First-principles data

Compound	Symmetry	System	lab value	Functional	Remark	Result
CsNaMg2Sb2	#99	-	-	r²SCAN+rVV10	-	energy above hull 36 meV/atom; cohesive energy 2.52 eV/atom; density 3.66 g/cm³; formation energy with spin-orbit coupling -0.664 eV/atom
Ti3CuAl2N	#227	-	-	DFT (r2SCAN)	-	colour CIELAB (L*) 77; colour CIELAB (a*) 2; colour CIELAB (b*) 7; colour CIELAB (C*) 7
alpha-aluminum oxide	#167	substitutional germanium impurity at the aluminum site neighboring a substitutional nitrogen impurity at the oxygen site	-	PBE0	-	transition level above valence band (+2/+1) 1.19 eV; transition level above valence band (+1/0) 2.35 eV; transition level above valence band (0/-2) 6.80 eV
Sc3IrO	#221	-	-	DFT (r2SCAN)	-	absorption of a small sphere in water (400 to 700 nm) 22 μm²/μm³; absorption of a small sphere in water (700 to 1350 nm) 8.9 μm²/μm³
Ba6PdSe5	#12	-	-	r²SCAN+rVV10 and r²SCAN	-	strongest infrared line 112 cm-1; strongest infrared line's intensity 428 km/mol; total infrared intensity 2173 km/mol; highest polar longitudinal frequency 168 cm-1
YMgNi4	F-43m	(111) surface	-	DFT (r2SCAN)	on the second side of (111), with the saddle 0.68 eV below the gas	barrier to splitting gaseous NH3 in r2SCAN 0.00 eV
ZrFeIr	#74	-	-	DFT (r2SCAN)	-	net magnetic moment 0.00 μB per atom
non-crystalline Ta0.73Ti0.22Bi0.05O2.34	-	-	-	r²SCAN with HSE06's shift	a learned potential made the glass	calculated Tauc gap 4.338 eV; refractive index at 633 nm 2.178
FeSnAl	I4mm	on the lattice of FeGaAl	-	MGGAC	-	density of states within about 0.2 eV of the Fermi level 0.135 states/eV per atom; spin polarisation near the Fermi level 100 %; largest spin moment on one atom 1.227 μB
CsPa3O2N4	#164	-	-	hybrid DFT (HSE06)	-	calculated band gap 2.07 eV
CaGe4O9	C2	+1% biaxial strain in the (010) plane	-	G0W0+BSE	-	refractive index at 589 nm with excitons 1.859
RbSb2	#12	-	-	r²SCAN+SOC	The undoped crystal's own electrons and holes change the coefficient by 10 μV/K or more up to 10¹⁸ per cm³ at 600 K and up to 10¹⁹ at 900 K, and the second set's often at heavier doping and lower temperature too. Those values, of which some even have their sign reversed, hang on the gap, and on giving electrons and holes the same relaxation time. r2SCAN usually makes a gap too narrow. HSE06 gives these bands a gap of 0.83 eV	undoped Seebeck coefficient (best conducting, 300 K) -896 μV/K; undoped Seebeck coefficient (best conducting, 600 K) -504 μV/K; undoped Seebeck coefficient (best conducting, 900 K) -375 μV/K; undoped Seebeck coefficient (second, 300 K) 52 μV/K; undoped Seebeck coefficient (second, 600 K) 133 μV/K; undoped Seebeck coefficient (second, 900 K) 138 μV/K
MgWO4(−111) (wolframite structure) covered by Co(0001)	-	-	-	r²SCAN+rVV10	-	spacing 1.66 Å
Ag3MgF6	#14	-	-	DFT (r2SCAN)	-	mean Bader charge (Ag) 0.95 e; mean Bader charge (Mg) 1.79 e; mean Bader charge (F) -0.77 e
BaLu2O4	Cmcm	at 600 K	-	DFT (r2SCAN)	-	median free path (heat carriers) 12 nm; median speed (heat carriers) 2.4 km/s; median lifetime (heat carriers) 4.2 ps
lanthanum ditelluride	#28	electrons as charge carriers	-	r²SCAN+SOC	The undoped crystal's own electrons and holes change the coefficient by 10 μV/K or more up to 10²⁰ per cm³ at 300 K, up to 10²⁰ at 600 K and up to 10²¹ at 900 K, and the second set's often at heavier doping and lower temperature too. Those values, of which some even have their sign reversed, hang on the overlap, and on giving electrons and holes the same relaxation time. r2SCAN can close a real gap. HSE06 gives these bands no gap	highest power factor over relaxation time (300 K) 9.7 ×10¹⁰ W/(m K² s); highest power factor over relaxation time (600 K) 20 ×10¹⁰ W/(m K² s); highest power factor over relaxation time (900 K) 25 ×10¹⁰ W/(m K² s)
SnC6Si	#38	ε_[010] = +1%, uniaxial	-	r²SCAN+rVV10	-	longest distance from Sn to its first shell of neighbours 2.215 Å; mean transverse strain -0.264 %
FeAs2O6	C2/m	at 300 K	-	r²SCAN+U	-	median speed (heat carriers along the best direction) 3.2 km/s; median lifetime (heat carriers along the best direction) 11 ps
La7InAl7VO24	#1	-	-	r²SCANh	the magnetic order is undecided	largest atomic moment 1.56 μB; magnetisation 0.05 T; lead of parallel spins over the best other order 0.0 meV per magnetic atom
Ta2Se3	#11	-	-	DFT (r2SCAN)	-	spin polarisation of the current, negative for the minority spin 0.00 %; lowest plasma frequency of any direction 1.41 eV; highest plasma frequency of any direction 2.77 eV; resistivity times mean free path 38.7 10⁻¹⁶ Ω m²; resistivity times mean free path, along the best axis 22.6 10⁻¹⁶ Ω m²; resistivity times mean free path, along the worst axis 81.6 10⁻¹⁶ Ω m²
GaCrSnO6	P42nm	-	-	r²SCAN+U	may be too low, without LO-TO splitting	highest phonon frequency 782 cm-1
tetragonal silicon disulfide	#122	-	-	DFT (r2SCAN)	-	strongest Raman line 315 cm-1; strongest Raman line percent of area 66; strongest Raman line efficiency 850 ×10⁻⁹ per cm per sr; total Raman efficiency 1300 ×10⁻⁹ per cm per sr; mean electronic permittivity 4.85
NaCu2O2 (001)	#62	-	-	DFT (r2SCAN)	-	surface ionization energy 3.27 eV
Ti2ZnC	P63/mmc	-	-	DFT (r2SCAN)	-	vibrational free energy (50 K) 58 meV/atom; vibrational free energy (100 K) 55 meV/atom; vibrational free energy (200 K) 43 meV/atom; vibrational free energy (298 K) 23 meV/atom; vibrational free energy (600 K) -78 meV/atom; vibrational free energy (1000 K) -267 meV/atom
Ba2ZrSeS3	#71	-	-	r²SCAN+rVV10 shifted to the HSE06 gap	-	calculated onset above band gap 0.21 eV; onset of direct absorption at 10 per μm 2.60 eV; direct absorption at 589 nm 1.2 per μm; efficiency of an ideal solar cell 0.5 μm thick by direct absorption 24.3 %
Cr3Re4	#139	-	-	PET-OMat-S (machine-learned potential)	-	shear modulus (Hill average) 101.3 GPa; Young's modulus (Hill average) 273.1 GPa; elastic constant C11 413.5 GPa; elastic constant C12 218.0 GPa; elastic constant C13 260.3 GPa; elastic constant C33 386.5 GPa
CsSmSiS4	#19	substitutional magnesium impurity at the samarium site, under the most favorable growth conditions for the defect	-	r²SCAN+rVV10 with HSE06 band edges	-	formation energy with Fermi level in mid gap 0.35 eV
V5Ru	#65	-	-	DFT (PBEsol)	-	resistivity at 300 K 13.1 μΩ cm
Cs3LaBi2Se6	#12	-	-	r²SCAN+rVV10 shifted to the HSE06 gap	-	refractive index at long wavelengths 2.67; electronic permittivity 7.13; refractive index at 589 nm 2.99; birefringence at long wavelengths 0.187; birefringence at 589 nm 0.301; onset of direct absorption at 1 per μm 2.94 eV
Ti4NbMn	C2/m	-	-	DFT (r2SCAN)	metallic, and in good metals electrons carry most of the heat	bulk over shear modulus 2.56; longitudinal sound speed 6.10 km/s; transverse sound speed 3.09 km/s; mean sound speed 3.47 km/s; Debye temperature 410 K; minimum lattice thermal conductivity 1.1 W/(m K)
silver(I) nitrate	#167	-	AgNO3 (Pbca): volume 12.97 Å³/atom (diffraction)	PBEsol+D3(BJ)	-	volume 12.4 Å³ per atom
Ca3Pd4Ge4	#71	spin-orbit: if heavy	-	r²SCAN with the coupling to phonons	-	Sommerfeld coefficient γ in r2SCAN, with any correction for spin-orbit coupling 15.24 mJ/(mol K²)